Simulation summary

formula, space group, system, theory, remark, result, measured
cubic magnesium stannide, -, -, DFT-LDA, -, density of states within about 0.2 eV of the Fermi energy 0.072 states/eV per atom, -
CdSeSnTe, "P4/mmm, No. 123", on the lattice of SnGeSeTe, LAK, -, density of states within about 0.2 eV of the Fermi energy 0.158 states/eV per atom; Fermi velocity averaged over the Fermi surface 7.669 10⁵ m/s, -
CaCuP, "P6₃/mmc, No. 194", -, r²SCAN, doubtful, density of states within about 0.2 eV of the Fermi energy 0.055 states/eV per atom, -
Ga₂S₂Se, "P3̄m1, No. 164", on the lattice of Sc2S2Se, PBE+D3(BJ), -, density of states within about 0.2 eV of the Fermi energy 0.475 states/eV per atom, -
KAlNb2O6, P4/mmm, -, GGA-PBE, -, density of states within about 0.2 eV of the Fermi energy 0.203 states/eV per atom, -
Cu, Fm-3m, at 4.5 GPa, GGA-PBE, -, density of states within about 0.2 eV of the Fermi energy 0.293 states/eV per atom; Fermi velocity averaged over the Fermi surface 10.98 10⁵ m/s; unscreened plasma energy averaged over polarisation directions 9.196 eV; ⟨ρλ⟩ (orientational average) 6.419 10⁻¹⁶ Ω m², Cu (Fm-3m) at ambient pressure: plasma energy 8.8 eV (by fitting optical data)
IrPtW₂, "Pmm2, No. 25", -, DFT-LDA, -, density of states within about 0.2 eV of the Fermi energy 0.479 states/eV per atom; Fermi velocity averaged over the Fermi surface 5.537 10⁵ m/s, -
Co₂NiSi₆ (100), "I4/mmm, No. 139", 7.5 Å film, GGA-PBEsol, -, density of states within about 0.2 eV of the Fermi energy 0.544 states/eV per atom, -
Pd₂Si₂Sr, "I4/mmm, No. 139", -, rSCAN, -, density of states within about 0.2 eV of the Fermi energy 0.534 states/eV per atom, -
CoSi₄Ti₃, "Pm, No. 6", -, GGA-PBE, -, density of states within about 0.2 eV of the Fermi energy 0.575 states/eV per atom, -
CSi₃, "P4̄m2, No. 115", -, r²SCAN, doubtful, density of states within about 0.2 eV of the Fermi energy 0.075 states/eV per atom, -
cubic zirconium nitride, -, at 2.5 GPa, GGA-PBEsol, -, density of states within about 0.2 eV of the Fermi energy 0.322 states/eV per atom; Fermi velocity averaged over the Fermi surface 10.46 10⁵ m/s; unscreened plasma energy averaged over polarisation directions 8.984 eV; ⟨ρλ⟩ (orientational average) 6.539 10⁻¹⁶ Ω m², "ZrN (Fm-3m): plasma energy 7.35 eV (film, 295 K, Drude-Lorentz fit to published optical spectra)"
AuInSb, "P4/nmm, No. 129", -, GGA-PBEsol, doubtful, density of states within about 0.2 eV of the Fermi energy 0.350 states/eV per atom, -
Si2CGe, R3m, "(11-20) surface, 10.0 Å film", DFT-LDA, -, density of states within about 0.2 eV of the Fermi energy 0.316 states/eV per atom, -
palladium(II) selenide (PdSe), "P4₂/mmc, No. 131", -, GGA-PBEsol, -, density of states within about 0.2 eV of the Fermi energy 0.240 states/eV per atom; Fermi velocity averaged over the Fermi surface 2.629 10⁵ m/s; polycrystalline shear modulus in the Voigt-Reuss-Hill approximation 10.86 GPa; polycrystalline Young's modulus (Hill) 31.21 GPa; C11 112.9 GPa; C12 45.86 GPa, -
NiSi2, Fm-3m, -1.5% uniaxial strain along [001], vdW-DF, -, density of states within about 0.2 eV of the Fermi energy 0.312 states/eV per atom; Fermi velocity averaged over the Fermi surface 7.166 10⁵ m/s; strain-induced change in total energy 0.586 meV/atom; uniaxial tensile stress (negative in compression) -0.881 GPa, -
MgAgSb, F-43m, at 1.5 GPa, GGA-PBEsol, -, density of states within about 0.2 eV of the Fermi energy 0.158 states/eV per atom; Fermi velocity averaged over the Fermi surface 7.224 10⁵ m/s; polycrystalline shear modulus in the Voigt-Reuss-Hill approximation 23.64 GPa; polycrystalline Young's modulus (Hill) 64.13 GPa; C11 90.85 GPa; C12 66.30 GPa, "MgAgSb (I-4c2): Young's modulus 55 GPa (polycrystal, nanostructure, indentation)"
gray antimony (Sb), -, -, GGA-PBEsol, "doubtful: the k-mesh, or the interpolation on it, may be too coarse", density of states within about 0.2 eV of the Fermi energy 0.070 states/eV per atom, -
Sc2PC2, I4/mmm, on the lattice of Sc2BC2, r²SCAN, -, "density of states within about 0.2 eV of the Fermi energy 0.295 states/eV per atom; unscreened plasma energy averaged over polarisation directions 5.170 eV; unscreened plasma energy in the basal plane 4.005 eV; ħω_p,c 6.936 eV; ⟨ρλ⟩ (orientational average) 13.01 10⁻¹⁶ Ω m²; ρλ perpendicular to the c-axis 17.99 10⁻¹⁶ Ω m²", -
NiAs-type NiTe, P63/mmc, -, RPBE, -, density of states within about 0.2 eV of the Fermi energy 0.605 states/eV per atom, -
Ti2CGe MAX phase, P63/mmc, -, vdW-DF-cx, -, density of states within about 0.2 eV of the Fermi energy 0.395 states/eV per atom, -
face-centered cubic silver, -, +1.5% biaxial strain in the (001) plane, SCC-DFTB (tight binding), -, density of states within about 0.2 eV of the Fermi energy 0.339 states/eV per atom; Fermi velocity averaged over the Fermi surface 11.65 10⁵ m/s; strain-induced change in total energy 0.963 meV/atom; ⟨σ∥⟩ (tension positive) 0.546 GPa, -
tetragonal hafnium dihydride, -, -, DFT-LDA, -, "density of states within about 0.2 eV of the Fermi energy 0.167 states/eV per atom; unscreened plasma energy averaged over polarisation directions 4.024 eV; unscreened plasma energy in the basal plane 3.975 eV; ħω_p,c 4.119 eV; ⟨ρλ⟩ (orientational average) 18.87 10⁻¹⁶ Ω m²; ρλ perpendicular to the c-axis 19.42 10⁻¹⁶ Ω m²", -
TaNbAsP, Imm2, -, GGA-PBE, -, density of states within about 0.2 eV of the Fermi energy 0.176 states/eV per atom, -